ordered In0.25Ga0.75P0.5Sb0.5 (space group P3m1, no. 156) (on the lattice of InAl3P2Sb2) was studied in WC, where its calculated VBM–CBM gap equals 0.00 eV.

Within B3LYP, ZnIn2Se4 (space group P-42m) is found to have a calculated VBM–CBM gap of 1.92 eV. In experiments on ZnIn2Se4 (phase not stated), the band gap is 1.82 eV (one of three discrepant reported values).

Ti3TcZn2 (space group P4/mmm) was studied in r2SCAN, where its calculated VBM–CBM gap equals 0.00 eV.

Within r2SCAN, CeRuIn (space group C2/m, no. 12) is found to have a calculated VBM–CBM gap of 0.00 eV.

ordered GaTe0.5Se0.5 (space group Ima2, no. 46) (+3% biaxial strain in the (001) plane, other dimensions held) was studied in rMS-RPBEl, where its calculated VBM–CBM gap equals 0.56 eV. Experimentally, GaTe0.5Se0.5 (alloy, monoclinic, C2/m) has a band gap of 1.8 eV (nanostructure, photoluminescence).

A (10-10) film of Mo2Zn (about 12 Å thick ({211} on the underlying cubic axes), with W for the outermost Mo) was studied in HSE06, where its calculated VBM–CBM gap equals 0.00 eV.

Within r2SCAN, NaBa3O (space group P6_3/mmc, no. 194) is found to have a calculated VBM–CBM gap of 0.00 eV.

Within r2SCAN, AgB3O5 (space group Pna21) is found to have a calculated VBM–CBM gap of 3.17 eV.